{"formula": "brannerite-type zinc metavanadate", "case": "F_{O}, 4i site at (0.35, 0, 0.89)", "xc": "HSE06", "(+/0) charge transition level above the VBM [eV]": 1.99, "(+/0) charge transition level below the CBM [eV]": 1.83}
{"formula": "WCs3Cl2F6", "sg": "C2/m", "xc": "r²SCAN+U", "shortest W–F bond length [angstrom]": 1.90, "shortest Cs–F bond length [angstrom]": 3.16, "shortest Cs–Cl bond length [angstrom]": 3.29}
{"formula": "Ce2Tl3LiSe6", "sg": "C2/m", "xc": "r²SCAN+rVV10", "Se 4p electron count per atom (filled states)": 4.5, "occupied Se 4p band center relative to the valence band maximum [eV]": -1.82}
{"formula": "Ni9SiSb2", "sg": "P4/mmm", "xc": "r2SCAN", "Ni 3d electron count per atom (filled states)": 8.9, "occupied Ni 3d band centre relative to EF [eV]": -2.17, "Si 3p electron count per atom (filled states)": 3.0, "occupied Si 3p band centre relative to EF [eV]": -5.14, "Sb 5s electron count per atom (filled states)": 1.6, "occupied Sb 5s band centre relative to EF [eV]": -11.17}
{"formula": "AlGa2CuSr", "sg": "I-4m2", "case": "(100) facet, 6.3 Å thin film", "xc": "HSE06", "remark": "doubtful", "electronic DOS in a window of about ±0.2 eV centered on the Fermi energy [states/eV per atom]": 0.381}
{"formula": "Tl2Pd3Se2", "sg": "R-3m", "xc": "r2SCAN", "C11 [GPa]": 87.9, "C12 [GPa]": 55.9, "C13 [GPa]": 35.8, "C33 [GPa]": 67.2, "C44 [GPa]": 19.9, "C14 [GPa]": -3.4}
{"formula": "Pt2Co", "sg": "I4/mmm", "xc": "TASK", "electronic DOS in a window of about ±0.4 eV centered on the Fermi energy [states/eV per atom]": 0.767, "spin polarization near the Fermi level [%]": -59.75, "maximum local spin moment [Bohr magnetons]": 2.290}
{"formula": "Pd3NiCa2", "sg": "R-3m", "xc": "r2SCAN", "Ca 3d projected DOS at the Fermi level (states/eV per Ca atom)": 0.18, "Ni 3d projected DOS at the Fermi level (states/eV per Ni atom)": 1.24, "Pd 4d projected DOS at the Fermi level (states/eV per Pd atom)": 0.36}
{"formula": "manganese disilicide", "sg": "Fm-3m", "xc": "PBEsol", "average volume per atom [Å³/atom]": 13.4}
{"formula": "Cu3Rh", "sg": "I4/mmm", "case": "(100) facet, 7.3 Å thin film", "xc": "LDA", "remark": "doubtful: it includes the strain energy of another functional's geometry", "surface energy γ [J/m^2]": 2.21}
{"formula": "GaAuSe2", "sg": "P42/m", "case": "valence-band holes", "xc": "r²SCAN+SOC", "maximum S²σ/τ at room temperature [×10¹⁰ W/(m K² s)]": 7.4, "maximum S²σ/τ at 600 K [×10¹⁰ W/(m K² s)]": 17, "maximum S²σ/τ at 900 K [×10¹⁰ W/(m K² s)]": 23}
{"formula": "GaIn2LuN4", "sg": "P3m1", "xc": "LAK", "electron band mass [m_0]": 0.15}
{"formula": "Mg2Rb2HF5", "sg": "P4/mmm", "xc": "HSE06", "theoretical E_gap [eV]": 7.48}
{"formula": "C15 V2Hf", "sg": "Fd-3m", "xc": "r2SCAN", "bulk elastic modulus [GPa]": 118, "experimental value": "bulk modulus 117 GPa (sound velocity)"}
{"formula": "GaAuMg2La", "sg": "I4mm", "xc": "r2SCAN", "ε″ (interband, 3 eV)": 8.3, "ε″ (interband, 5 eV)": 7.8}
{"formula": "C13H8BrN3O", "sg": "P-1", "xc": "r²SCAN+rVV10", "formation energy [eV per atom]": 0.05}